VCo₃Ga₄ (P4/mmm); HISS; computed VBM–CBM gap 0.00 eV
SrPbTeO6 (P312), +1.5% shear strain between [0001] and [11-20]; hybrid DFT (HSE06); computed VBM–CBM gap 3.36 eV
LaZn₃Al (I4mm), -0.8% uniaxial strain along [110]; hybrid DFT (HSE06); computed VBM–CBM gap 0.00 eV
Sr2ScWO6 (R-3); hybrid DFT (HSE06); computed VBM–CBM gap 0.82 eV
CsNiInF₆ (Imma); hybrid DFT (HSE06); computed VBM–CBM gap 4.82 eV
Mg2Hf5O12 (P1), start: r²SCAN; GW (G0W0@r2SCAN); computed VBM–CBM gap 6.78 eV
Ba₂Hg(BO₃)₂ (C2/m); hybrid DFT (HSE06); computed VBM–CBM gap 2.95 eV
ordered In₀.₂Ga₀.₈P₀.₄Sb₀.₆ (Imm2); revTPSS; computed VBM–CBM gap 0.00 eV
BaCdAsF (P4/nmm); hybrid DFT (HSE06); computed VBM–CBM gap 1.69 eV
Cu2BeGeTe4 (I-4); hybrid DFT (HSE06); computed VBM–CBM gap 0.66 eV
BeCd4Se3Te2 (Imm2); DD-RSH-CAM; computed VBM–CBM gap 1.70 eV
MoP (P6̄m2), +2.4% shear strain between [11-20] and [0001]; hybrid DFT (HSE06); computed VBM–CBM gap 0.00 eV; vs experiment: unstrained MoP (P-6m2): band gap = 0 eV (a metal, no gap)